Crystal & Symmetry & Case & experimental value & Functional & Remark & Result \\
\hline
SbN$_9$ & R$\bar{3}$ & - & - & G0W0+BSE & - & lowest direct exciton binding energy 1.437 eV; lowest bright exciton energy 4.588 eV; spectral reflectance at 589 nm 9.865 %; refractive index at 589 nm 1.916 \\
Ca2LaTaO6 & R-3 & - & - & HSE06+BSE & doubtful & lowest direct exciton binding energy 0.872 eV; lowest bright exciton energy 4.931 eV; index of refraction n at a wavelength of 589 nm accounting for electron-hole attraction 2.123 \\
scheelite-type SrZnF$_4$ & - & - & refractive index = 1.455 (at 589 nm, mean index of uniaxial crystal) & HSE06+BSE & - & lowest direct exciton binding energy 1.647 eV; lowest bright exciton energy 5.928 eV; strong-absorption onset (α = 10 μm⁻¹) 5.791 eV; spectral reflectance at 589 nm 4.233 %; refractive index at 589 nm 1.518 \\
cristobalite-type AlPO$_4$ & I$\bar{4}$ & (001) in-plane biaxial strain of -3%, no out-of-plane cell relaxation & unstrained AlPO4 (berlinite, P3121): refractive index = 1.524 (at 589 nm) & HSE06+BSE & - & lowest direct exciton binding energy 1.511 eV; index of refraction n at a wavelength of 589 nm accounting for electron-hole attraction 1.567 \\
KNaZrCl$_6$ & I$\bar{4}$ & - & - & G0W0+BSE & - & lowest direct exciton binding energy 1.807 eV; lowest bright exciton energy 4.819 eV; index of refraction n at a wavelength of 589 nm accounting for electron-hole attraction 1.807 \\
SnO$_2$ & I$\bar{4}$2d & - & SnO2 (P42/mnm): refractive index = 2 (at 589 nm); SnO2 (rutile, P42/mnm): exciton binding energy = 0.033 eV (single crystal, 1.3 K, Rydberg of series n = 2 to 5, exciton absorption series) & HSE06+BSE & - & lowest direct exciton binding energy 1.136 eV; lowest bright exciton energy 3.042 eV; index of refraction n at a wavelength of 589 nm accounting for electron-hole attraction 1.859 \\
Li$_4$ZrS$_4$ & I$\bar{4}$2m & - & - & HSE06+BSE & - & lowest direct exciton binding energy 1.200 eV; lowest bright exciton energy 3.299 eV; strong-absorption onset (α = 10 μm⁻¹) 3.239 eV; spectral reflectance at 589 nm 14.45 %; refractive index at 589 nm 2.226 \\
calcite-type ScBO$_3$ & - & - & refractive index = 1.78 (at 589 nm, least principal value, handbook value in mineralogists' notation) & HSE06+BSE & - & lowest direct exciton binding energy 0.852 eV; lowest bright exciton energy 5.441 eV; index of refraction n at a wavelength of 589 nm accounting for electron-hole attraction 1.982 \\
hexagonal LiO & P63/mmc & -1.5% uniaxial strain along [1-100] & - & HSE06+BSE & - & lowest direct exciton binding energy 2.564 eV \\
scheelite-type SrMoO$_4$ & - & - & refractive index = 1.91 (at 589 nm) & HSE06+BSE & - & lowest direct exciton binding energy 1.825 eV; lowest bright exciton energy 3.921 eV; index of refraction n at a wavelength of 589 nm accounting for electron-hole attraction 1.959 \\
CsRbGe$_2$F$_6$ & Pm & - & - & HSE06+BSE & - & lowest direct exciton binding energy 1.727 eV; lowest bright exciton energy 3.257 eV; index of refraction n at a wavelength of 589 nm accounting for electron-hole attraction 1.754 \\
Li$_7$TaO$_6$ & R3 & - & - & HSE06+BSE & - & lowest direct exciton binding energy 1.908 eV; lowest bright exciton energy 4.758 eV; index of refraction n at a wavelength of 589 nm accounting for electron-hole attraction 1.952 \\
CaZrHf$_2$O$_7$ & C2 & - & - & HSE06+BSE & - & lowest direct exciton binding energy 0.940 eV; lowest bright exciton energy 5.404 eV; index of refraction n at a wavelength of 589 nm accounting for electron-hole attraction 2.019 \\
scheelite SrWO$_4$ & I4$_1$/a & [001]–[100] shear strain: +3% & unstrained SrWO4 (scheelite, I41/a): refractive index = 1.8765 (single crystal, at 808 nm, in the basal plane, minimum deviation prism) & G0W0+BSE & - & lowest direct exciton binding energy 1.805 eV; lowest bright exciton energy 5.656 eV; index of refraction n at a wavelength of 589 nm accounting for electron-hole attraction 1.873 \\
ScGaSe2O6F2 & Pm & lattice parameters set to LuScSe2O6F2 values & - & HSE06+BSE & - & lowest direct exciton binding energy 0.937 eV; lowest bright exciton energy 3.545 eV; index of refraction n at a wavelength of 589 nm accounting for electron-hole attraction 1.980 \\
LaOH & F$\bar{4}$3m & - & - & HSE06+BSE & doubtful & lowest direct exciton binding energy 0.456 eV; lowest bright exciton energy 4.558 eV; index of refraction n at a wavelength of 589 nm accounting for electron-hole attraction 2.273 \\
CsAsO3 & Pmmn & - & - & G0W0+BSE & - & lowest direct exciton binding energy 2.262 eV; lowest bright exciton energy 4.858 eV; index of refraction n at a wavelength of 589 nm accounting for electron-hole attraction 1.670 \\
PbB2F8 & P-3m1 & - & - & HSE06+BSE & - & lowest direct exciton binding energy 1.423 eV; lowest bright exciton energy 6.247 eV; index of refraction n at a wavelength of 589 nm accounting for electron-hole attraction 1.586 \\
CaN6 & Fddd & -3.6% biaxial strain in the (100) plane & - & HSE06+BSE & - & lowest direct exciton binding energy 1.702 eV; index of refraction n at a wavelength of 589 nm accounting for electron-hole attraction 1.875 \\
GeTiO3 & P4mm & - & - & HSE06+BSE & - & lowest direct exciton binding energy 0.557 eV; index of refraction n at a wavelength of 589 nm accounting for electron-hole attraction 2.498 \\
Sr$_2$Zr$_3$O$_8$ & C2/m & - & - & G0W0+BSE & - & lowest direct exciton binding energy 1.069 eV; lowest bright exciton energy 5.055 eV; index of refraction n at a wavelength of 589 nm accounting for electron-hole attraction 1.947 \\
HfZrO$_4$ & I$\bar{4}$m2 & - & - & HSE06+BSE & - & lowest direct exciton binding energy 0.589 eV; lowest bright exciton energy 5.344 eV; index of refraction n at a wavelength of 589 nm accounting for electron-hole attraction 2.114 \\
KAuS & Cmcm & - & - & G0W0+BSE & - & lowest direct exciton binding energy 0.567 eV; index of refraction n at a wavelength of 589 nm accounting for electron-hole attraction 2.434 \\
SiNH$_6$F & R3m & pressurized to 0.5 GPa & - & HSE06+BSE & - & lowest direct exciton binding energy 1.190 eV; lowest bright exciton energy 5.724 eV; strong-absorption onset (α = 10 μm⁻¹) 5.685 eV; spectral reflectance at 589 nm 6.012 %; refractive index at 589 nm 1.650 \\
SrC$_2$-I & - & (001) in-plane biaxial strain of -4.5%, no out-of-plane cell relaxation & - & HSE06+BSE & - & lowest direct exciton binding energy 0.664 eV; index of refraction n at a wavelength of 589 nm accounting for electron-hole attraction 2.077 \\
AlNbO$_4$ & P2$_1$/c & - & - & HSE06+BSE & - & lowest direct exciton binding energy 0.483 eV; index of refraction n at a wavelength of 589 nm accounting for electron-hole attraction 2.335 \\
SiO$_2$ & Cc & - & refractive index = 1.47 (tridymite, at 589 nm, average over directions); SiO2 (α-quartz, P3121): exciton binding energy = 0.6 eV (single crystal, approximate, absorption edge minus first exciton peak) & HSE06+BSE & - & lowest direct exciton binding energy 1.371 eV; index of refraction n at a wavelength of 589 nm accounting for electron-hole attraction 1.534 \\
Sc$_2$B$_2$O$_4$SeS & Cm & fixed Y$_2$B$_2$O$_4$SeS cell & - & HSE06+BSE & - & lowest direct exciton binding energy 0.737 eV; lowest bright exciton energy 2.423 eV \\
LaVO4 & I41/a & - & - & HSE06+BSE & doubtful & lowest direct exciton binding energy 1.223 eV; lowest bright exciton energy 3.940 eV; index of refraction n at a wavelength of 589 nm accounting for electron-hole attraction 2.256 \\
rutile MgF$_2$ & P4$_2$/mnm & +2% (110) biaxial strain & unstrained MgF2 (P42/mnm): refractive index = 1.39 (at 500 nm, wavelength approximate) & G0W0+BSE & - & lowest direct exciton binding energy 1.656 eV; lowest bright exciton energy 9.829 eV; index of refraction n at a wavelength of 589 nm accounting for electron-hole attraction 1.380 \\
CdNb$_2$O$_6$ & C2/m & - & - & HSE06+BSE & - & lowest direct exciton binding energy 0.502 eV; spectral reflectance at 589 nm 14.77 %; refractive index at 589 nm 2.248 \\
KNbO$_3$ & R$\bar{3}$ & - & KNbO3 (Amm2): refractive index = 2.33 (at 633 nm) & HSE06+BSE & - & lowest direct exciton binding energy 1.341 eV; lowest bright exciton energy 4.498 eV; index of refraction n at a wavelength of 589 nm accounting for electron-hole attraction 2.066 \\